First-principles data

EuZn<sub>2</sub>P<sub>2</sub> (No. 164) / BEEF-vdW / longitudinal speed of sound 4.56 km/s / transverse speed of sound 2.71 km/s / Debye temperature 326 K
C16 Zr<sub>2</sub>Ni / r2SCAN+D3 / longitudinal speed of sound 4.52 km/s / transverse speed of sound 1.58 km/s / Debye temperature 195 K; vs experiment: longitudinal speed of sound = 4.3 km/s (tetragonal CuAl2-type, 300 K, ultrasonic sound velocity), transverse speed of sound = 1.801 km/s (tetragonal CuAl2-type, 300 K, ultrasonic sound velocity), Debye temperature = 228 K (polycrystal, 295 K, from elastic constants, from measured room-temperature speeds of sound)
hexagonal close-packed elemental ruthenium / MS2 / longitudinal speed of sound 7.15 km/s / transverse speed of sound 4.17 km/s / Debye temperature 580 K; vs experiment: longitudinal speed of sound = 6530 m/s (hcp, 293 K), transverse speed of sound = 3740 m/s (hcp), Debye temperature = 580 K (A3)
Si–Al–B–O–N glass (15.6 at.% Si, 14.8 at.% Al, 8.6 at.% B, 50.7 at.% O and 10.4 at.% N) / r2SCAN+rVV10 (remark: a learned potential made the glass) / longitudinal speed of sound 6.82 km/s / transverse speed of sound 3.81 km/s
CaF2-type cobalt disilicide / vdW-DF3-opt2 / longitudinal speed of sound 7.41 km/s / transverse speed of sound 3.69 km/s / Debye temperature 526 K; vs experiment: Debye temperature = 520 K (calorimetric, low-temperature specific heat)